Compound, Symmetry, Case, Functional, Remark, Result, observed
CaSnF6, R-3, -, DFT (r2SCAN), -, mean onsite force constant of the calcium atoms 153 N/m; mean onsite force constant of the tin atoms 589 N/m; mean onsite force constant of the fluorine atoms 131 N/m, -
InP (110) [F4̄3m] deposited on CuAlTe₂ (110) [I4̄2d], -, -, r2SCAN+rVV10 with HSE06 band edges, this method missed its lab check, ΔEc (InP relative to CuAlTe₂) -1.14 eV, -
Si2N2O, Cmc21, Al on Si's site next to O on N's site, hybrid DFT (HSE06), -, Eb for Al_Si⁰ + O_N⁺¹ -> (Al_Si–O_N)⁺¹ (positive if bound) 0.82 eV; Eb for Al_Si⁻¹ + O_N⁺¹ -> (Al_Si–O_N)⁰ (positive if bound) 1.55 eV, -
Ge₄TeSe₃, Pmn2₁, "(100)-oriented surface, Ge₂TeSe termination above Ge₂Se₂, from the bulk band edges", r2SCAN+rVV10, -, surface electron affinity 3.90 eV, -
CaCd2PdPt, Cmcm, -, PET-MAD-S 1.6 (machine-learned potential), -, lowest q = 0 optical phonon frequency ν_opt (minus sign if imaginary) 36.93 cm-1, -
cubic perovskite RbHgF₃, -, -, r2SCAN+SOC, "The undoped crystal's own electrons and holes change the coefficient by 10 μV/K or more up to 10¹⁸ per cm³ at 900 K, and the second set's often at heavier doping and lower temperature too. Those values hang on the gap, and on giving electrons and holes the same relaxation time. r2SCAN usually makes a gap too narrow. HSE06 gives these bands a gap of 2.21 eV", intrinsic carrier density at 600 K 6.2e+15 cm⁻³; intrinsic carrier density at 900 K 2.7e+17 cm⁻³, -
potassium red bronze (KMo₃O₉), -, -, hybrid DFT (HSE06), -, V/N 14.3 Å3/atom, volume = 13.59 Å³/atom (diffraction)
Ag2Au5Zn, I4/mmm, -, DFT (r2SCAN), -, reflectance dip wavelength 440 nm; reflectance at the dip 42 %, -
Pd₃PtPb₄, Pm, -, r2SCAN+SOC, -, N(E) within ~0.2 eV of EF 0.356 states/eV per atom, -
Al2Se5, C2/m, holes, r2SCAN+SOC, -, Seebeck coefficient at 300 K and a carrier concentration of 1e+18 cm⁻³ 492 uV/K; Seebeck coefficient at 300 K and a carrier concentration of 1e+19 cm⁻³ 297 uV/K; Seebeck coefficient at 300 K and a carrier concentration of 1e+20 cm⁻³ 132 uV/K; Seebeck coefficient at 300 K and a carrier concentration of 1e+21 cm⁻³ 56 uV/K, -
C₁₀H₁₆Cl₄CoN₆O₂, C2/c, -, r2SCAN+rVV10, -, magnetisation μ0M 0.086 T, -
TiFe₄In, F4̄3m, -, DFT (r2SCAN), -, Ti local moment -1.31 Bohr magnetons; Fe local moment 2.49 Bohr magnetons; In local moment -0.09 Bohr magnetons, -
SrGeF₆, R3̄, conduction electrons, r2SCAN+SOC, -, maximum PF/τ at 300 K 3.3 ×10¹⁰ W/(m K² s); maximum PF/τ at 600 K 9.1 ×10¹⁰ W/(m K² s); maximum PF/τ at 900 K 16 ×10¹⁰ W/(m K² s), -
Ca₂HfO₄, P4₂/ncm, (100)-oriented surface, DFT (r2SCAN), -, E_surf 1.00 J m⁻², -
Ba₃Bi₂, P3̄m1, -, r2SCAN+rVV10, -, Pugh's ratio B/G 2.14; speed of longitudinal sound waves 2.68 km/s; vt 1.44 km/s; Debye sound velocity vD 1.61 km/s; Debye temperature 134 K; theoretical minimum κL 0.24 W m-1 K-1, -
AgZnFeF6, P-31c, -, r2SCAN+U, -, vibrational Helmholtz energy A_vib at 50 K 46 meV per atom; vibrational Helmholtz energy A_vib at 100 K 42 meV per atom; vibrational Helmholtz energy A_vib at 200 K 27 meV per atom; vibrational Helmholtz energy A_vib at 298 K 2 meV per atom; vibrational Helmholtz energy A_vib at 600 K -113 meV per atom; vibrational Helmholtz energy A_vib at 1000 K -323 meV per atom, -